{"compound": "Pd", "space_group": "Fm-3m", "method": "rVV10", "calculated energy gap [eV]": 0.00, "experiment": "band gap = 0 eV (a metal, no gap)"}
{"compound": "BaCu2Se2", "space_group": "I4/mmm, No. 139", "system": "-1% biaxial strain in the (001) plane", "method": "DFT-PBEsol", "calculated energy gap [eV]": 0.28, "experiment": "unstrained BaCu2Se2 (Pnma): band gap = 1.63 eV (diffuse reflectance)"}
{"compound": "CaCu5", "space_group": "P6/mmm, No. 191", "system": "on the lattice of CaPd5", "method": "PW91", "calculated energy gap [eV]": 0.00}
{"compound": "TlBS3", "space_group": "P21/c, No. 14", "method": "hybrid DFT (HSE06)", "calculated energy gap [eV]": 2.58}
{"compound": "Ga3AlN4", "space_group": "Cm, No. 8", "method": "GLLB-SC", "calculated energy gap [eV]": 3.63, "experiment": "Al0.25Ga0.75N (alloy): optical gap = 4.2 eV (film, nanostructure, 10 K, approximate absorption edge, waveguide layer in GaN quantum dot heterostructure, photoluminescence excitation)"}
{"compound": "Li5BiO5", "space_group": "C2/m, No. 12", "method": "DD-r2SCANH with spin-orbit coupling", "calculated energy gap [eV]": 4.30}
{"compound": "KLaTi2O6", "space_group": "Amm2, No. 38", "method": "hybrid DFT (HSE06)", "calculated energy gap [eV]": 3.42}
{"compound": "wurtzite zinc(II) sulfide", "space_group": "P63mc, No. 186", "method": "hybrid DFT (HSE06)", "calculated energy gap [eV]": 3.50, "experiment": "band gap = 3.91 eV (2H, 2 K, gap at Gamma)"}
{"compound": "Zn3In2S6", "space_group": "P2/m", "method": "hybrid DFT (HSE06)", "calculated energy gap [eV]": 2.80, "experiment": "Zn3In2S6 (phase not stated): band gap = 2.76 eV (295 K, E perpendicular to c, photocapacitance)"}
{"compound": "AlSb (aluminium antimonide)", "system": "at 2 GPa", "method": "hybrid DFT (HSE06)", "calculated energy gap [eV]": 1.64, "experiment": "AlSb (zincblende, F-43m) at ambient pressure: band gap = 1.6 eV (0 K)"}
{"compound": "NbVO5", "space_group": "Cmcm", "method": "DFT (r2SCAN)", "calculated energy gap [eV]": 2.43}
{"compound": "CaAlB3O7", "space_group": "Cmme, No. 67", "method": "hybrid DFT (HSE06)", "calculated energy gap [eV]": 7.26}
{"compound": "NaLaMgWO6", "space_group": "P21", "method": "hybrid DFT (HSE06)", "calculated energy gap [eV]": 4.75}
{"compound": "CsAu3Se2", "space_group": "P-3m1, No. 164", "method": "PBE0", "calculated energy gap [eV]": 3.07}
{"compound": "K3ZnH5", "space_group": "I4/mcm, No. 140", "method": "hybrid DFT (HSE06)", "calculated energy gap [eV]": 4.81}
{"compound": "LaYAl2O6", "space_group": "R32, No. 155", "system": "+0.5% biaxial strain in the (0001) plane", "method": "HSE06@PBE", "calculated energy gap [eV]": 6.68}